DFT results

| formula | space group | system | functional | remark | calculated bandgap energy [eV] | expt. |
|---|---|---|---|---|---|---|
| ZnMnNiSr | R3m | - | LDA | - | 0.00 | - |
| ZrAgCsS3 | P21/m | - | HSE | - | 1.66 | - |
| AlPS2Se2 | P1 | - | DD-RSH-CAM | - | 3.33 | - |
| LiCs2As7 | R3m | - | r2SCAN+rVV10 | - | 1.26 | - |
| Hf2NbC3 | P-3m1 | +1.6% uniaxial strain along [0001], other dimensions held | AM05 | - | 0.00 | - |
| Co2O3F | Cmcm | - | HSE | - | 1.02 | - |
| Ba2CaS3 | P-3m1 | - | r²SCAN | - | 2.50 | - |
| α-GeTe | R3m | +4.5% shear strain between [1-100] and [11-20] | GGA-PBEsol | - | 0.00 | unstrained GeTe (R3m): optical gap = 0.8 eV (crystalline, approximate absorption edge, probably Burstein-shifted above the true gap) |
| Sn2MgBeAs4 | I-4 | - | r²SCAN | - | 0.90 | - |
| CuEuAs | P63/mmc | - | HSE | - | 0.00 | band gap = 0 eV (hexagonal BeZrSi-type, metallic, no gap) |
| Cu9NiPt2 | Cmmm | - | HSE | - | 0.00 | - |
| HgTe2O2F10 | C2/c | - | HSE | - | 4.27 | - |
| TaNa2CsSe3S | Cm | - | B1WC | - | 3.04 | - |
| BiLa4As3 | Pmmm | - | HSE | - | 0.00 | - |
| Ba2ZnScB3O9 | P-1 | - | HSE | - | 6.00 | - |
| Zn2F3I | Cm | - | DD-RSH-CAM | - | 6.51 | - |
| SnHfTe3 | Pnma | - | HSE | - | 0.74 | - |
| C16H14 | P21 | - | HSE | - | 3.85 | - |
| Y2CaS3 | P-3m1 | - | HSE | - | 0.00 | - |
| alpha-zinc orthovanadate | - | - | HSE | - | 4.51 | band gap = 2.96 eV (powder, UV-vis absorption edge with integrating sphere) |
| InSb3Se6 | P21/m | - | r2SCAN+rVV10 | - | 0.38 | - |
| PuCeRb2S4 | P2/m | - | HSE | - | 2.24 | - |
| PuTl2Te3 | C2/m | - | HSE | - | 0.00 | - |
| BaNiO3 | P63mc | - | PBEsol+DMFT | - | 1.87 | - |
| Ca5O6H2 | P-3m1 | - | HSE | - | 5.64 | - |
| K5PPo | P4/mmm | - | HSE | - | 0.79 | - |
| SnPO3F | P21/c | - | HSE | - | 4.45 | - |
| Ti2TaAl | P4/mmm | - | r2SCAN+SOC | - | 0.00 | - |
| AlGa2Ca | Pnma | - | LDA | - | 0.00 | - |
| Tl3SmY2Se6 | C2/m | - | HSE | 4f levels left out | 1.74 | - |
| Cu3La2Si5 | Ibam | - | r²SCAN | - | 0.00 | - |
| NiCdRbCsF6 | F-43m | ferromagnetic (111) planes stacked antiferromagnetically | GGA-PBEsol | - | 1.37 | - |